{"formula": "Fe2O3(OH)", "sg": "P-1", "xc": "r²SCAN+rVV10", "density [g cm⁻³]": 4.51, "cohesive energy (E_coh) [eV per atom]": 4.79}
{"formula": "Cu", "sg": "Fm-3m", "case": "at 4.5 GPa", "xc": "PBEsol", "D(E) averaged from about 0.2 eV below to about 0.2 eV above EF [states/eV per atom]": 0.292, "⟨vF⟩ [10⁵ m/s]": 11.04, "arithmetic mean of the Voigt and Reuss shear moduli [GPa]": 64.45, "aggregate Young's modulus Y (VRH) [GPa]": 173.4, "C11 [GPa]": 230.4, "C12 [GPa]": 165.5, "experimental value": "Cu (Fm-3m) at ambient pressure: Young's modulus 125 GPa (annealed), C11 168.4 GPa (single crystal, 300 K), C12 121.4 GPa (single crystal, 300 K); Cu (fcc, Fm-3m) at ambient pressure: shear modulus 48 GPa"}
{"formula": "orthorhombic HfGeTe4", "sg": "Cmc2_1", "xc": "vdW-DF-cx", "density [g cm⁻³]": 7.40, "experimental value": "density 7.35 g/cm³ (orthorhombic, 113 K, X-ray density)"}
{"formula": "B2 cesium chloride", "xc": "DD-r²SCANH with spin-orbit coupling", "calculated energy band gap [eV]": 8.48, "experimental value": "band gap 8.2 eV"}
{"formula": "trigonal ScAgP2S6", "sg": "P-31c", "case": "2D form, 2L", "xc": "rev-vdW-DF2", "energy of cleavage [J/m^2]": 0.33}
{"formula": "hexagonal PaIr2Ga", "sg": "P6_3/mmc", "xc": "PBEsol, quasi-harmonic to first order", "αL (directional mean, 300 K, PBEsol) [ppm/K]": 8.7, "average linear thermal expansion coefficient from 300 to 1000 K calculated with PBEsol [ppm/K]": 9.0, "Grüneisen γ (PBEsol, 300 K)": 2.35, "PBEsol thermal pressure coefficient at room temperature [MPa/K]": 5.38}
{"formula": "B4SbP3", "sg": "P-43m", "xc": "PBEsol", "arithmetic mean of the Voigt and Reuss shear moduli [GPa]": 132.3, "aggregate Young's modulus Y (VRH) [GPa]": 305.6, "largest normal-mode wavenumber at the simulation cell's Brillouin-zone center [cm-1]": 787.8, "energy relative to the composition-weighted average of BP and BSb in their F-43m forms [meV/atom]": 115.0, "ν_VRH": 0.155, "Vickers hardness HV from an empirical formula [GPa]": 19.98}
{"formula": "VNCl", "sg": "Pmmn", "xc": "r²SCAN+rVV10", "maximum on-site magnetic moment [Bohr magnetons]": 0.87, "net magnetization [T]": 0.24, "magnitude of the spin polarization at the Fermi level [%]": 75, "energy advantage of parallel spin alignment over the best alternative arrangement [meV per magnetic atom]": 1}
{"formula": "orthorhombic strontium indium sulfide (SrIn2S4)", "sg": "Cmcm", "xc": "r²SCAN+rVV10", "E_f [eV per atom]": -1.27}
{"formula": "cubic K2NiH6", "sg": "Fm-3m", "xc": "r2SCAN", "density [g cm⁻³]": 1.91, "energy relative to competing phases [meV/atom]": -57, "cohesive energy (E_coh) [eV per atom]": 2.54}
{"formula": "trigonal zinc hydroxide (Zn(OH)2)", "sg": "P-3m1", "xc": "HSE06", "calculated energy band gap [eV]": 4.56}
{"formula": "tetragonal BaZnI4", "sg": "I4_1/a", "xc": "r²SCAN+rVV10", "density [g cm⁻³]": 4.90, "energy relative to competing phases [meV/atom]": 33, "cohesive energy (E_coh) [eV per atom]": 2.97}
{"formula": "Ge2Te3Br4", "sg": "P-3m1", "xc": "rev-vdW-DF2", "volume per atom [Å^3/atom]": 31.4}
{"formula": "tetragonal Sc2Ir2CdSb2", "sg": "P-4m2", "xc": "r²SCAN+rVV10", "calculated energy band gap [eV]": 0.00}
{"formula": "cubic Na24BeTe7F12", "sg": "P-43m", "xc": "r2SCAN", "B0 [GPa]": 35}
{"formula": "SrBr2", "sg": "Pnma", "case": "temperature: 300", "xc": "r²SCAN+rVV10", "largest principal value of the r2SCAN BTE lattice thermal conductivity tensor at room temperature [W/mK]": 0.76, "minimum over directions of the lattice thermal conductivity κl at room temperature from r2SCAN Boltzmann transport [W/mK]": 0.68, "ratio of maximum to minimum directional lattice thermal conductivity at room temperature from the Boltzmann transport equation with the r2SCAN functional": 1.11, "κL (avg., isotopically pure, 300 K, r2SCAN-BTE) [W/mK]": 0.71, "mean relative phonon linewidth at room temperature (dispersion-corrected r2SCAN) [%]": 6.7, "coherence fraction κC/(κP + κC) at room temperature in vdW-corrected r2SCAN [%]": 35}
{"formula": "rhombohedral SbGaSe2Te", "sg": "R3m", "case": "2D form, 1L nanosheet", "xc": "PBE+D3(BJ)", "energy of cleavage [J/m^2]": 0.47}
{"formula": "TiWVC", "sg": "P63mc", "xc": "PBEsol", "E_f [eV per atom]": -0.17}
{"formula": "monoclinic TlYO2(NO3)2", "sg": "P2/c", "xc": "HSE06", "calculated direct band gap [eV]": 2.94}
{"formula": "V2OsC", "sg": "P63/mmc", "xc": "r2SCAN", "density [g cm⁻³]": 11.12, "energy relative to competing phases [meV/atom]": 20, "cohesive energy (E_coh) [eV per atom]": 6.74, "D(EF) [per eV per atom]": 0.55}
{"formula": "tetragonal rubidium tetrachloropalladate (Rb2PdCl4)", "sg": "P4/mmm", "xc": "HSEsol", "volume per atom [Å^3/atom]": 31.9}
{"formula": "cubic Fe2NiAl", "sg": "F-43m", "xc": "PBE", "density [g cm⁻³]": 6.94, "energy relative to competing phases [meV/atom]": 44, "cohesive energy (E_coh) [eV per atom]": 4.79, "D(EF) [per eV per atom]": 0.49}
{"formula": "body-centered cubic sodium", "xc": "EAM (force field)", "volume per atom [Å^3/atom]": 39.5, "experimental value": "volume 37.98 Å³/atom (78 K, diffraction)"}
{"formula": "antifluorite sodium oxide", "case": "5 GPa", "xc": "PET-OMAD-S (machine-learned potential)", "volume per atom [Å^3/atom]": 13.0, "experimental value": "Na2O (Fm-3m) at ambient pressure: volume 14.25 Å³/atom (diffraction)"}
{"formula": "trigonal Ca3AgAl5", "sg": "P-3m1", "xc": "r²SCAN with the coupling to phonons", "electronic specific heat coefficient γ calculated with r2SCAN [mJ/(mol K²)]": 12.98}
{"formula": "rhombohedral CuAlTi2O6", "sg": "R3", "case": "+2.4% (0001) biaxial strain, out-of-plane dimension fixed", "xc": "r2SCAN", "calculated minimum direct band gap [eV]": 1.091}
{"formula": "triclinic Sb2Te5O16F8", "sg": "P-1", "xc": "r²SCAN+rVV10", "calculated energy band gap [eV]": 2.18}
{"formula": "Ca2PdH4", "sg": "I4/mmm", "xc": "PBEsol", "density [g cm⁻³]": 3.76, "D(EF) [per eV per atom]": 0.17}
{"formula": "monoclinic InZrF7", "sg": "P2_1", "xc": "r²SCAN+rVV10", "volume per atom [Å^3/atom]": 13.7}
{"formula": "tetragonal Na2TiSi4O11", "sg": "I4", "xc": "r2SCAN", "remark": "without LO-TO splitting", "highest phonon wavenumber at q = 0 (without LO–TO splitting) [cm-1]": 1128}
{"formula": "rhombohedral BiSiTe3", "sg": "R-3", "xc": "r²SCAN+rVV10", "density [g cm⁻³]": 6.12, "energy relative to competing phases [meV/atom]": -50, "cohesive energy (E_coh) [eV per atom]": 3.20}
{"formula": "tetragonal Bi2RuScO6", "sg": "P4/mmm", "xc": "PBEsol", "D(E) averaged from about 0.2 eV below to about 0.2 eV above EF [states/eV per atom]": 0.373, "spin polarization near the Fermi level [%]": -25.50, "maximum local spin moment [Bohr magnetons]": 0.825}